First-principles data

| Crystal | Symmetry | System | Method | Magnetic moment [μB per atom] | lab value |
|---|---|---|---|---|---|
| MnAg2 | I4/mmm | - | DFT-r2SCAN | 1.4 | - |
| AlCrMoO6 | P4_2nm | - | r2SCAN+U | 0.0 | - |
| Hf3ZrN3 | I-43m | - | DFT-r2SCAN | 0.1 | - |
| U2N2Se | P-3m1 | - | AM05 | 0.5 | - |
| Ca2Co3RuGa3Ge | Pmm2 | - | DFT-r2SCAN | 0.0 | - |
| BaYMnO4 | Pnma | - | r2SCAN+U | 0.0 | - |
| Li2Ni3TeO8 | C2/m | - | r2SCAN+U | 0.0 | - |
| GeV3OS4 | P-1 | - | r2SCAN+rVV10 | 0.0 | - |
| MnFe2Si | Fm-3m | (001) biaxial strain, ε = +3% | DFT-HSE06 | 1.9 | unstrained MnFe2Si (Fm-3m): saturation moment per atom = 0.525 μB (magnetization) |
| Hf6BeGe2 | P-62m | - | DFT-r2SCAN | 0.0 | - |
| GdIr2Ga2 | I4/mmm | - | WC | 1.4 | - |
| CrAlSe3 | P2_1/m | two-dimensional crystal, number of layers: 1 | rVV10 | 0.6 | - |
| Zr4CO | P2/m | - | DFT-r2SCAN | 0.1 | - |
| PbSbTeSeI | Pnma | - | r2SCAN+rVV10 | 0.0 | - |
| NaBaAlWO6 | P4/nmm | - | DFT-r2SCAN | 0.0 | - |
| K2MnFCl4 | P4/mmm | - | DFT-r2SCAN | 0.5 | - |
| KScUSe5 | Cmcm | - | r2SCAN+rVV10 | 0.0 | - |
| K3AgCu2Br8 | P-3m1 | - | r2SCAN+U+rVV10 | 0.0 | - |
| UPd2Ge2 | I4/mmm | - | r2SCAN+SOC | 0.0 | - |
| TaRuBe4 | F-43m | - | DFT-r2SCAN | 0.0 | - |
| CsPaAs2 | R-3m | - | r2SCAN+rVV10 | 0.0 | - |
| SnVF5 | Immm | spins alternating (110) planes | DFT-r2SCAN | 0.0 | - |
| NbCo2 | Immm | - | optB88-vdW | 0.5 | - |
| Hf4MnFeIr2 | P4/mmm | periodic 1/1 multilayer | DFT (LDA) | 0.1 | - |